Simulation summary

Li$_2$Nb$_4$O$_{11}$ [C2/m, No. 12] / r²SCAN+rVV10 / gap slope with pressure: -16.0 meV/GPa / calculated gap slope with log volume: 0.76 eV / calculated least direct gap slope with log volume: 0.76 eV / hydrostatic bulk modulus: 47.5 GPa
Cu$_2$HgSiSe$_2$S$_2$ [C2, No. 5] / r2SCAN / gap slope with pressure: 39.4 meV/GPa / calculated gap slope with log volume: -2.87 eV / calculated least direct gap slope with log volume: -2.87 eV / hydrostatic bulk modulus: 72.8 GPa
KCuO [I4/mmm, No. 139] / r2SCAN / gap slope with pressure: 39.3 meV/GPa / calculated gap slope with log volume: -1.39 eV / calculated least direct gap slope with log volume: -1.60 eV / hydrostatic bulk modulus: 35.4 GPa
Tl$_2$SrCr$_2$O$_8$ [R$\bar{3}$m, No. 166] / r2SCAN / gap slope with pressure: -153 meV/GPa / calculated gap slope with log volume: 6.15 eV / calculated least direct gap slope with log volume: 5.97 eV / hydrostatic bulk modulus: 40.1 GPa
Rb$_2$Sc$_4$O$_7$ [P$\bar{3}$1m, No. 162] / r2SCAN / gap slope with pressure: 18.4 meV/GPa / calculated gap slope with log volume: -1.98 eV / calculated least direct gap slope with log volume: -2.24 eV / hydrostatic bulk modulus: 107 GPa
C$_3$H$_5$LiO$_4$ [P2$_1$/c, No. 14] / r²SCAN+rVV10 / gap slope with pressure: -19.3 meV/GPa / calculated gap slope with log volume: 0.23 eV / calculated least direct gap slope with log volume: 0.25 eV / hydrostatic bulk modulus: 11.9 GPa
BaMg$_5$Sb$_4$ [P$\bar{3}$m1, No. 164] / r²SCAN+rVV10 / gap slope with pressure: -8.6 meV/GPa / calculated gap slope with log volume: 0.38 eV / calculated least direct gap slope with log volume: -0.58 eV / hydrostatic bulk modulus: 43.9 GPa
Mg$_3$Si$_6$P$_8$ [P4$_3$32, No. 212] / r2SCAN / gap slope with pressure: -27.6 meV/GPa / calculated gap slope with log volume: 1.56 eV / calculated least direct gap slope with log volume: 1.49 eV / hydrostatic bulk modulus: 56.5 GPa
C$_{14}$H$_{10}$CoN$_6$O$_4$ [Cc, No. 9] / r²SCAN+rVV10 / gap slope with pressure: -34.9 meV/GPa / calculated gap slope with log volume: 0.70 eV / calculated least direct gap slope with log volume: 0.62 eV / log moment slope with log volume: -0.01 / hydrostatic bulk modulus: 20.2 GPa
Ba2Cu2TeSF2 [P4mm] / r2SCAN / gap slope with pressure: -11.6 meV/GPa / calculated gap slope with log volume: 0.68 eV / calculated least direct gap slope with log volume: 0.68 eV / hydrostatic bulk modulus: 58.3 GPa
C$_{10}$H$_{11}$Cl$_2$NO$_2$ [Pc, No. 7] / r²SCAN+rVV10 / gap slope with pressure: -146 meV/GPa / calculated gap slope with log volume: 1.68 eV / calculated least direct gap slope with log volume: 1.68 eV / hydrostatic bulk modulus: 11.5 GPa
inverse spinel magnesium ferrite [Imma, No. 74] / r²SCAN+U / gap slope with pressure: -8.0 meV/GPa / calculated gap slope with log volume: 1.46 eV / calculated least direct gap slope with log volume: 0.84 eV / log moment slope with log volume: 0.12 / hydrostatic bulk modulus: 184 GPa [experimental value: MgFe2O4 (spinel, Fd-3m): bulk modulus 170.5 GPa (300 K, powder XRD equation of state)]